Simulation summary

## orthorhombic Pd3Ag4Au4 (Amm2, orthorhombic)
r2SCAN results
convex hull distance ΔE_hull: 75 meV atom⁻¹
cohesive energy: 3.45 eV per atom
D(E_F): 0.28 per eV per atom
Sommerfeld parameter γ from the bare DOS at E_F: 7.4 mJ/(mol K²)
crystal density: 13.23 g/cc
formation energy per atom including spin-orbit coupling: -0.044 eV per atom

## Mg3Pd13 (Amm2)
r2SCAN results
convex hull distance ΔE_hull: 15 meV atom⁻¹
cohesive energy: 4.01 eV per atom
D(E_F): 0.87 per eV per atom
Sommerfeld parameter γ from the bare DOS at E_F: 32.8 mJ/(mol K²)
crystal density: 10 g/cc

## orthorhombic La3Pd2Cu3 (Cmcm, orthorhombic)
r2SCAN results
convex hull distance ΔE_hull: 29 meV atom⁻¹
cohesive energy: 4.44 eV per atom
D(E_F): 0.63 per eV per atom
Sommerfeld parameter γ from the bare DOS at E_F: 11.92 mJ/(mol K²)
crystal density: 7.52 g/cc

## cubic MgCoCr4O8 (F-43m, cubic)
harmonic phonons (r2SCAN+U, with PBEsol+U's Born charges) results
ratio of upper to lower edge of the lowest phonon band gap (r2SCAN+U, 1 if no gap): 1.07
zero-point energy (r2SCAN+U): 76.9 meV atom⁻¹
vibrational entropy at 298 K (r2SCAN+U): 200 J/(mol K)
harmonic isochoric heat capacity at 298 K from r2SCAN with a Hubbard U correction: 249 J/(mol K)

## monoclinic CsTa(PO4)2 (C2/m, monoclinic)
r2SCAN+rVV10, harmonic results
ω_upper/ω_lower of the lowest phonon gap (r2SCAN, 1 if none): 1.11
vibrational zero-point energy at the r²SCAN level: 86.6 meV atom⁻¹
S_vib(298 K, r2SCAN): 242 J/(mol K)

## tetragonal CaMn2P2 (I4/mmm, tetragonal)
PBEsol+DMFT results
γ_el: 45.070 mJ/(mol K²)

## triclinic Sc3MgZr4 (P-1, triclinic)
r2SCAN results
convex hull distance ΔE_hull: 78 meV atom⁻¹
cohesive energy: 4.52 eV per atom
D(E_F): 1.07 per eV per atom
Sommerfeld parameter γ from the bare DOS at E_F: 20.24 mJ/(mol K²)
crystal density: 4.58 g/cc

## NiSiP2 (P-4m2), +1% biaxial strain in the (001) plane, other dimensions held
PBEsol+DMFT results
γ_el: 5.164 mJ/(mol K²)

## pyrochlore Ho2Ti2O7
r2SCAN, harmonic, at constant volume results
C_v (r2SCAN, harmonic, T = 298 K): 213 J/(mol K)

## CaGaP (Pnma)
r2SCAN results
convex hull distance ΔE_hull: 12 meV atom⁻¹
cohesive energy: 3.71 eV per atom
D(E_F): 0.05 per eV per atom
Sommerfeld parameter γ from the bare DOS at E_F: 0.36 mJ/(mol K²)
crystal density: 3.59 g/cc

## orthorhombic Zr6RuZn5 (Cmmm, orthorhombic)
r2SCAN results
convex hull distance ΔE_hull: 22 meV atom⁻¹
cohesive energy: 4.35 eV per atom
D(E_F): 0.22 per eV per atom
Sommerfeld parameter γ from the bare DOS at E_F: 6.1 mJ/(mol K²)
crystal density: 7.42 g/cc

## rhombohedral NiTeO2 (R-3m, rhombohedral)
r2SCAN+U results
convex hull distance ΔE_hull: 202 meV atom⁻¹
D(E_F): 0.17 per eV per atom
Sommerfeld parameter γ from the bare DOS at E_F: 1.60 mJ/(mol K²)
crystal density: 6.80 g/cc
formation energy per atom including spin-orbit coupling: -0.864 eV per atom

## LiLuScTaO6 (Pm)
r2SCAN, harmonic results
ω_upper/ω_lower of the lowest phonon gap (r2SCAN, 1 if none): 1.01
vibrational zero-point energy at the r²SCAN level: 67.7 meV atom⁻¹
S_vib(298 K, r2SCAN): 186 J/(mol K)

## Fe2ZnSi (P4/mmm), +4.5% uniaxial strain along [001]
PBEsol+DMFT results
γ_el: 27.704 mJ/(mol K²)

## pyrochlore Lu2Ge2O7
r2SCAN results
isochoric heat capacity C_V at T = 50 K: 30 J/(mol K)
isochoric heat capacity C_V at T = 100 K: 76 J/(mol K)
isochoric heat capacity C_V at T = 200 K: 155 J/(mol K)
isochoric heat capacity C_V at T = 298 K: 202 J/(mol K)
isochoric heat capacity C_V at T = 600 K: 252 J/(mol K)
isochoric heat capacity C_V at T = 1000 K: 266 J/(mol K)
lab value: Lu2Ge2O7 (P43212): heat capacity 220 J/(mol K) (polycrystal, 298 K, DSC at 350-1000 K)

## cuspidine-type Gd4Ga2O9
harmonic phonons (r2SCAN, with PBEsol's Born charges) results
ω_upper/ω_lower of the lowest phonon gap (r2SCAN, 1 if none): 1.03
vibrational zero-point energy at the r²SCAN level: 59.1 meV atom⁻¹
S_vib(298 K, r2SCAN): 340 J/(mol K)
C_v (r2SCAN, harmonic, T = 298 K): 300 J/(mol K)

## orthorhombic Sr3Mg6In5 (Immm, orthorhombic)
r2SCAN results
convex hull distance ΔE_hull: 4 meV atom⁻¹
cohesive energy: 2.33 eV per atom
D(E_F): 0.50 per eV per atom
Sommerfeld parameter γ from the bare DOS at E_F: 16.5 mJ/(mol K²)
crystal density: 4.26 g/cc

## IrAu2Sn6 (Immm)
r2SCAN results
convex hull distance ΔE_hull: 45 meV atom⁻¹
cohesive energy: 3.84 eV per atom
D(E_F): 0.44 per eV per atom
Sommerfeld parameter γ from the bare DOS at E_F: 9.27 mJ/(mol K²)
crystal density: 10.04 g/cc
formation energy per atom including spin-orbit coupling: -0.124 eV per atom

## Fr4PtO4 (I4/m)
r2SCAN+rVV10 results
convex hull distance ΔE_hull: 0.0 meV atom⁻¹
D(E_F): 0.36 per eV per atom
Sommerfeld parameter γ from the bare DOS at E_F: 7.65 mJ/(mol K²)
crystal density: 8.38 g/cc
formation energy per atom including spin-orbit coupling: -1.219 eV per atom

## rhombohedral K2Cd(CO3)2 (R-3m, rhombohedral)
r2SCAN, harmonic results
ω_upper/ω_lower of the lowest phonon gap (r2SCAN, 1 if none): 2.13
vibrational zero-point energy at the r²SCAN level: 88.3 meV atom⁻¹
S_vib(298 K, r2SCAN): 249 J/(mol K)

## AgCrF6 (P-1)
r2SCAN+U results
isochoric heat capacity C_V at T = 50 K: 37.6 J/(mol K)
isochoric heat capacity C_V at T = 100 K: 81.6 J/(mol K)
isochoric heat capacity C_V at T = 200 K: 137.6 J/(mol K)
isochoric heat capacity C_V at T = 298 K: 164.0 J/(mol K)
isochoric heat capacity C_V at T = 600 K: 188.8 J/(mol K)
isochoric heat capacity C_V at T = 1000 K: 195.2 J/(mol K)

## tetragonal Ti5In4Al (P4/mmm, tetragonal)
PBEsol+DMFT results
γ_el: 32.89 mJ/(mol K²)

## tetragonal Y4CuIn3 (P4/mmm, tetragonal)
r2SCAN results
convex hull distance ΔE_hull: 39 meV atom⁻¹
cohesive energy: 3.96 eV per atom
D(E_F): 0.60 per eV per atom
Sommerfeld parameter γ from the bare DOS at E_F: 11.44 mJ/(mol K²)
crystal density: 6.32 g/cc

## monoclinic Fe2CoPt8 (C2/m, monoclinic)
r2SCAN results
convex hull distance ΔE_hull: 50 meV atom⁻¹
cohesive energy: 5.62 eV per atom
D(E_F): 0.71 per eV per atom
Sommerfeld parameter γ from the bare DOS at E_F: 18.5 mJ/(mol K²)
crystal density: 17.94 g/cc
formation energy per atom including spin-orbit coupling: -0.193 eV per atom

## trigonal YMnAsO6 (P312, trigonal)
r2SCAN, quasi-harmonic to first order, at constant pressure, with the electrons' part, if any results
constant-pressure heat capacity C_p at 300 K computed with the r2SCAN functional: 159.3 J/(mol K)

## trigonal NbW5 (P-3m1, trigonal)
PBEsol+DMFT results
γ_el: 5.520 mJ/(mol K²)

## Co4Pd3Pt (Cm)
PBEsol+DMFT results
γ_el: 247.44 mJ/(mol K²)

## YNb2Fe9 (R-3m)
r2SCAN results
convex hull distance ΔE_hull: 7 meV atom⁻¹
cohesive energy: 4.93 eV per atom
D(E_F): 0.59 per eV per atom
Sommerfeld parameter γ from the bare DOS at E_F: 16.7 mJ/(mol K²)
crystal density: 7.68 g/cc

## orthorhombic Y2RuGe (Amm2, orthorhombic)
r2SCAN results
convex hull distance ΔE_hull: 54 meV atom⁻¹
cohesive energy: 5.27 eV per atom
D(E_F): 0.46 per eV per atom
Sommerfeld parameter γ from the bare DOS at E_F: 4.32 mJ/(mol K²)
crystal density: 6.58 g/cc

## beta-SeO2 (Pmc21, orthorhombic)
r2SCAN+rVV10 results
isochoric heat capacity C_V at T = 50 K: 13.2 J/(mol K)
isochoric heat capacity C_V at T = 100 K: 28.2 J/(mol K)
isochoric heat capacity C_V at T = 200 K: 46.5 J/(mol K)
isochoric heat capacity C_V at T = 298 K: 56.4 J/(mol K)
isochoric heat capacity C_V at T = 600 K: 68.4 J/(mol K)
isochoric heat capacity C_V at T = 1000 K: 72.3 J/(mol K)
lab value: SeO2 (tetragonal, P42/mbc): heat capacity 58.1 J/(mol K) (298.15 K)

## monoclinic Mn5Ga6 (C2/m, monoclinic)
r2SCAN results
isochoric heat capacity C_V at T = 50 K: 73 J/(mol K)
isochoric heat capacity C_V at T = 100 K: 177 J/(mol K)
isochoric heat capacity C_V at T = 200 K: 243 J/(mol K)
isochoric heat capacity C_V at T = 298 K: 260 J/(mol K)
isochoric heat capacity C_V at T = 600 K: 271 J/(mol K)
isochoric heat capacity C_V at T = 1000 K: 273 J/(mol K)

## Mg4GeSn (R-3m)
PBEsol results
entropy at 298.15 K: 193.02 J/(mol K)